- La2CoZnC (space group P4/mmm): DFT (r2SCAN) formation energy -0.2 eV atom⁻¹
- V3WFe2 intermetallic (space group Cmmm, #65): DFT (r2SCAN) formation energy 0.0 eV atom⁻¹
- Be2SeTe (space group I-42d, #122): TM formation energy -0.5 eV atom⁻¹
- niobium nickel boride (NbNi2B2) (space group I4/mmm, #139): DFT (r2SCAN) formation energy -0.6 eV atom⁻¹
- rock-salt LaS: PBE0 formation energy -2.4 eV atom⁻¹; vs observed: formation enthalpy = -455 kJ/mol (298 K, thermochemical tables)
- cesium tantalum niobium oxide (Cs3Ta2NbO9) (space group Cmmm, #65): DFT (r2SCAN) formation energy -2.6 eV atom⁻¹
- YScCu2Ga2 intermetallic (space group P-3m1, #164): DFT (r2SCAN) formation energy -0.6 eV atom⁻¹
- rubidium palladium hydride (Rb2PdH2) (space group I4/mmm, #139): MACE-MPA-0 (machine-learned potential) formation energy -0.3 eV atom⁻¹
- SrMgSb2 (space group Pnma): r2SCAN+rVV10 formation energy -0.9 eV atom⁻¹
- Ti13Co2 intermetallic (space group P-1, #2): DFT (r2SCAN) formation energy 0.0 eV atom⁻¹
- C6H8N3S5Re (space group P-1): r2SCAN+D3(BJ) formation energy -0.2 eV atom⁻¹
- sodium uranium plutonium selenide (Na2UPu2Se6) (space group C2/m, #12): r2SCAN+rVV10 formation energy -1.7 eV atom⁻¹
- Ba2Rh5B4 (space group Fmmm): DFT (r2SCAN) formation energy -0.5 eV atom⁻¹
- rubidium niobium selenide (RbNbSe2) (space group R3m, #160): r2SCAN+rVV10 formation energy -1.2 eV atom⁻¹
- BaMgBi2 (space group I4/mmm): DFT-PBEsol formation energy -0.7 eV atom⁻¹
- Ta2Nb3Bi intermetallic (space group Amm2, #38): hybrid DFT (HSE06) formation energy 0.0 eV atom⁻¹
- rubidium lithium protactinium bromide (RbLiPaBr6) (space group P-31c, #163): r2SCAN+rVV10 formation energy -1.8 eV atom⁻¹
- Pt2AuGa intermetallic (space group P4/mmm, #123): DFT (r2SCAN) formation energy -0.3 eV atom⁻¹
- nickel aluminum oxide (Ni2AlO4) (space group Fd-3m, #227): DFT (r2SCAN) formation energy -1.9 eV atom⁻¹
- rock-salt ScN (space group Fm-3m): MACE-MPA-0 (a learned potential that was trained on PBE), at its own relaxed structure and not DFT's formation energy -1.9 eV atom⁻¹; vs observed: formation enthalpy = -68 kcal/mol (298 K)
- Ni3RhZn4 intermetallic (space group Pmmm, #47): DFT (r2SCAN) formation energy -0.3 eV atom⁻¹
- Pb6SiO8 (space group F-43m, #216): DFT (r2SCAN) formation energy -1.6 eV atom⁻¹
- Pd6ZnSb2 (space group P-62m): DFT (r2SCAN) formation energy -0.5 eV atom⁻¹
- ScCoIn2 (space group Fm-3m): DFT (r2SCAN) formation energy -0.1 eV atom⁻¹
- iron gallium vanadium oxide (Fe2GaV3O12) (space group P-1, #2): r2SCAN+U formation energy -2.1 eV atom⁻¹
- indium gallium aluminum arsenide (In2Ga5AlAs8) (space group P3m1, #156): hybrid DFT (HSE06) (remark: doubtful: it includes the strain energy of another functional's geometry) formation energy -0.4 eV atom⁻¹
- Nb3S3SeTe2 (space group Cm, #8): DFT (LDA) (remark: doubtful: it includes the strain energy of another functional's geometry) formation energy -0.9 eV atom⁻¹
- NaCa3(CO3)4 (space group R32): DFT (r2SCAN) formation energy -2.2 eV atom⁻¹
- NiScAlO4 (space group Imma): r2SCAN+U formation energy -2.9 eV atom⁻¹
- ScMg2Rh intermetallic (space group I4/mmm, #139): DFT (r2SCAN) formation energy -0.5 eV atom⁻¹
- magnesium beryllium boride (Mg4BeB7) (space group P-6m2, #187): DFT (r2SCAN) formation energy 0.0 eV atom⁻¹
- BiPS2I2 (space group Pm, #6): r2SCAN+D3(BJ) formation energy -0.4 eV atom⁻¹